BEEF-vdW gives rutile manganese difluoride (space group P4_2/mnm, No. 136) a bulk elastic modulus of 80 GPa. When it is measured, the bulk modulus is 88.3 GPa (single crystal, Voigt-Reuss-Hill average of measured single-crystal constants). r²SCAN gives monoclinic PtIr6Co (space group C2/m, No. 12) a bulk elastic modulus of 337 GPa. r²SCAN predicts that type-II clathrate germanium (space group Fd-3m, No. 227) has a bulk elastic modulus of 62 GPa. Measurements on Ge (diamond, Fd-3m) find a bulk modulus of 76 GPa. r²SCAN gives tetragonal Al8FeY2 (space group P4/mmm, No. 123) a bulk elastic modulus of 87 GPa. r²SCAN predicts that tetragonal Mg2LaGe2 (space group I4/mmm, No. 139) has a bulk elastic modulus of 64 GPa. r2SCAN+rVV10 gives hexagonal MoZnN2 (space group P6_3mc, No. 186) a bulk elastic modulus of 262 GPa. PBEsol predicts that hexagonal SrLiAs (space group P6_3/mmc, No. 194) has a bulk elastic modulus of 43 GPa. r²SCAN predicts that monoclinic ZnMg11Ca (space group C2/m, No. 12) has a bulk elastic modulus of 39 GPa.